barium antimonide (Ba$_{2}$Sb) in I4/mmm by the RPA on formation and cohesion (on r2SCAN's orbitals) => RPA cohesive energy 3.09 eV/atom, RPA energy of formation ΔE$_{f}$ -0.98 eV/atom
lanthanum iridium copper silicide (La$_{2}$Ir$_{3}$CuSi$_{4}$) in P-4m2 by r2SCAN meta-GGA => average QTAIM charge of La 1.60 e, average QTAIM charge of Ir -1.84 e, average QTAIM charge of Cu -0.11 e, average QTAIM charge of Si 0.61 e
silver zinc aluminum telluride (AgZn$_{2}$AlTe$_{4}$) in I-42m by r2SCAN meta-GGA => dE_g/dT due to thermal expansion at 300 K -0.11 meV/K, ΔE$_{g}$ from zero-point lattice expansion -17 meV, lattice-expansion term of the band-gap renormalisation at 300 K -39 meV
Pd-Ni-Au compound Pd$_{6}$NiAu in P4/mmm, ferromagnetic order by mBEEF => density of states within about 0.4 eV of the Fermi energy 0.977 states/eV per atom, DOS spin polarization near E$_{F}$ -40.43 %, largest on-site spin moment 1.146 μ_B
ZrO2 in P42/nmc by GGA-PBEsol => static dielectric constant ε$_{0}$ 50.0 [expt.: static permittivity 26 (tetragonal, ceramic, 298 K, at 100 kHz)]
Ag(100)/AgInO$_{2}$(01-12) stack by r2SCAN+rVV10 with HSE06 band edges (remark: this method failed a lab check: a barrier's change between two metals on one substrate) => n-type Schottky barrier 0.0172 eV, p-type Schottky barrier 1.60 eV
Zr-Co-In compound Zr$_{2}$Co$_{2}$In in P4/mbm by r2SCAN meta-GGA => average second-order on-site IFC of Zr atoms 134 N/m, average second-order on-site IFC of Co atoms 118 N/m, average second-order on-site IFC of In atoms 105 N/m
lead iron chloride (PbFeCl$_{5}$) in C2/c by r2SCAN+U+rVV10 => energy separation to the next valence band of the same spin 0.82 eV
gold plutonium oxide (AuPuO$_{5}$) in P-1 by r2SCAN shifted to the HSE06 gap => refractive index at 589 nm in a direction 37° from the a axis 3.26, refractive index n for 589 nm light polarised at 20° to the c axis 3.75, index of refraction at 20° to the b-axis for a wavelength of 589 nm 3.88
N$_{3}$Cl in Cmc2$_{1}$, pressurized to 2 GPa by HSE06+BSE => E$_{B}$ of the lowest-lying direct exciton 3.015 eV, energy of the first bright exciton 2.549 eV
Nb-Rh-Sn compound NbRh$_{3}$Sn$_{2}$ in Imma by r2SCAN meta-GGA => spectral reflectance R(λ) at 450 nm 53 %, spectral reflectance R(λ) at 550 nm 53 %, spectral reflectance R(λ) at 633 nm 53 %, spectral reflectance R(λ) at 650 nm 53 %
fergusonite GdNbO$_{4}$ by GGA-PBEsol => frequency of the strongest IR mode 558 cm^-1, intensity of the strongest IR band 1641 km/mol, total intensity of the IR-active modes 6933 km/mol, highest longitudinal-optic (LO) polar mode frequency 818 cm^-1
RbTb2Ag3Te5 in Cmcm by r2SCAN+rVV10 => principal component of the electric field gradient at the rubidium site 1.08 ×10²¹ V/m², quadrupole asymmetry parameter for rubidium 0.67, Rb quadrupolar coupling constant C$_{Q}$ (absolute value) 3.49 MHz, highest ν$_{NQR}$(Rb) 1.87 MHz
HgCl2 in Pnma by r2SCAN meta-GGA => cell volume per atom 28.2 Å³/atom [expt.: volume 27.37 Å³/atom (diffraction)]
(100) Mg(NO$_{3}$)$_{2}$ surface in Pa-3, terminated by half a layer of Mg, with O beneath, from the bulk band edges by HSE06 hybrid DFT => CBM depth below vacuum 3.46 eV
nickel aluminum telluride (Ni$_{5}$AlTe$_{2}$) in I4/mmm by r2SCAN+rVV10 => bulk modulus B 49 GPa
Pd-Ag-Sn compound Pd$_{12}$AgSn$_{3}$ in P4/mmm by r2SCAN meta-GGA => cell volume per atom 15.9 Å³/atom
LiCoPO$_{4}$ in C2/c by PBEsol0 => calculated width of the largest electronic gap close to E$_{F}$ 4.997 eV, calculated occupied-unoccupied gap 4.997 eV, largest on-site spin moment 2.698 μ_B [expt.: LiCoPO4 (Pnma): optical gap 4.6 eV (powder, main absorption edge in diffuse reflectance), ordered moment 3.54 μB (for Co, at a low temperature, by neutron diffraction, on a single crystal)]
amorphous (ZnO)$_{0.693}$(Al$_{2}$O$_{3}$)$_{0.157}$(In$_{2}$O$_{3}$)$_{0.15}$ by r2SCAN+rVV10 (remark: a learned potential made the glass; this method failed its lab check; its conductivities tend to be low) => Allen–Feldman thermal conductivity κ$_{AF}$ at T = 100 K 0.426 W m⁻¹ K⁻¹, Allen–Feldman thermal conductivity κ$_{AF}$ at T = 150 K 0.558 W m⁻¹ K⁻¹, Allen–Feldman thermal conductivity κ$_{AF}$ at T = 200 K 0.648 W m⁻¹ K⁻¹, Allen–Feldman thermal conductivity κ$_{AF}$ at T = 250 K 0.710 W m⁻¹ K⁻¹, Allen–Feldman thermal conductivity κ$_{AF}$ at T = 400 K 0.806 W m⁻¹ K⁻¹, Allen–Feldman thermal conductivity κ$_{AF}$ at T = 500 K 0.835 W m⁻¹ K⁻¹
NiInTeO6 in P42nm, at 300 K by r2SCAN+U => median phonon mean free path for heat conduction 23 nm, median group velocity of heat-carrying phonons 3.1 km/s, median relaxation time of heat-carrying phonons 7.7 ps
VN(100)/monoclinic MoO$_{2}$(10-1), coincidence cell 2 by r2SCAN+rVV10 => ideal work of separation 1.52 J/m^2, shortest nearest-neighbour distance across the interface 1.95 Å, contact potential difference Φ(VN) − Φ(MoO$_{2}$) -1.03 eV
Ag$_{4}$TeS$_{5}$ in I4/m by r2SCAN meta-GGA => mass per unit volume 6.14 g/cm^3, energy above the lowest-energy combination of other phases 55 meV atom⁻¹, cohesive energy E$_{c}$ 2.88 eV/atom, D(E$_{F}$) 0.42 per eV per atom
magnesium bromide (MgBr$_{2}$) in P-3m1 by r2SCAN+rVV10 => E_above_hull 0.0 meV atom⁻¹, cohesive energy E$_{c}$ 3.30 eV/atom, mass per unit volume 3.85 g/cm^3 [expt.: cohesive energy 214 kcal/mol, or 3.093 eV per atom (298 K), density 3.72 g/cm³ (trigonal)]
Rb$_{2}$OsBr$_{4}$Cl$_{2}$ in C2/m by r2SCAN+rVV10 => formation energy -1.20 eV/atom